{"compound": "HgZn4SSe4", "space_group": "R3m, No. 160", "method": "PBEsol", "elastic tensor component C33 [GPa]": 118.4, "elastic tensor component C44 [GPa]": 22.00, "Poisson's ratio (Voigt–Reuss–Hill average)": 0.324, "polycrystalline longitudinal elastic wave velocity vl [km/s]": 4.053, "polycrystalline shear wave velocity [km/s]": 2.068, "Debye temperature from elastic constants [K]": 243.0}
{"compound": "Al4PNSb2", "space_group": "P-4m2, No. 115", "method": "LDA", "elastic tensor component C33 [GPa]": 99.27, "elastic tensor component C44 [GPa]": 45.75, "Poisson's ratio (Voigt–Reuss–Hill average)": 0.304, "polycrystalline longitudinal elastic wave velocity vl [km/s]": 5.548, "polycrystalline shear wave velocity [km/s]": 2.946, "Debye temperature from elastic constants [K]": 359.3}
{"compound": "CuMnO2", "space_group": "C2/m, No. 12", "method": "PBEsol", "elastic tensor component C33 [GPa]": 380, "elastic tensor component C44 [GPa]": 29.8, "elastic tensor component C66 [GPa]": 38.6}
{"compound": "hcp Y", "space_group": "P63/mmc", "method": "vdW-DF3-opt2", "elastic tensor component C33 [GPa]": 86.3, "elastic tensor component C44 [GPa]": 25.2, "experiment": "C33 76.9 GPa (hcp, single crystal, 300 K), C44 24.3 GPa (295 K, measured values compiled by Hearmon)"}
{"compound": "1T-HfS2", "space_group": "P-3m1", "method": "BEEF-vdW", "elastic tensor component C33 [GPa]": 21.51, "elastic tensor component C44 [GPa]": 4.21, "Poisson's ratio (Voigt–Reuss–Hill average)": 0.233}
{"compound": "Ta3Co2Cu", "space_group": "P-3m1", "method": "PBEsol", "elastic tensor component C33 [GPa]": 361.0, "elastic tensor component C44 [GPa]": 37.01, "Poisson's ratio (Voigt–Reuss–Hill average)": 0.386, "polycrystalline longitudinal elastic wave velocity vl [km/s]": 4.508, "polycrystalline shear wave velocity [km/s]": 1.945, "Debye temperature from elastic constants [K]": 271.3}
{"compound": "CsCl-type TmCd", "space_group": "Pm-3m, No. 221", "method": "r2SCAN", "elastic tensor component C33 [GPa]": 88.7, "elastic tensor component C44 [GPa]": 51.6, "elastic tensor component C66 [GPa]": 51.6}
{"compound": "Bi2Ge3O9", "space_group": "P6_3/m, No. 176", "method": "rev-vdW-DF2", "elastic tensor component C33 [GPa]": 77.2, "elastic tensor component C44 [GPa]": 26.9, "elastic tensor component C66 [GPa]": 41.9}
{"compound": "Nb2Mo2AlC3", "space_group": "P6_3/mmc, No. 194", "method": "HSE06", "elastic tensor component C33 [GPa]": 398.5, "elastic tensor component C44 [GPa]": 95.83, "Poisson's ratio (Voigt–Reuss–Hill average)": 0.276}
{"compound": "lead germanate", "space_group": "P3, No. 143", "method": "PBE0", "elastic tensor component C33 [GPa]": 70.2, "elastic tensor component C44 [GPa]": 18.7, "elastic tensor component C66 [GPa]": 20.4, "experiment": "C33 94.2 GPa (298 K, ultrasonic), C44 22.4 GPa (298 K, ultrasonic pulse superposition), C66 21.3 GPa (298 K, ultrasonic pulse superposition)"}
{"compound": "Nb6CN5", "space_group": "P-3m1, No. 164", "method": "PBEsol", "elastic tensor component C33 [GPa]": 474.0, "elastic tensor component C44 [GPa]": 214.3, "Poisson's ratio (Voigt–Reuss–Hill average)": 0.288, "polycrystalline longitudinal elastic wave velocity vl [km/s]": 8.039, "polycrystalline shear wave velocity [km/s]": 4.384, "Debye temperature from elastic constants [K]": 662.6}
{"compound": "rock salt cerium monosulfide", "method": "LDA", "elastic tensor component C33 [GPa]": 286, "elastic tensor component C44 [GPa]": 29.1, "elastic tensor component C66 [GPa]": 29.1}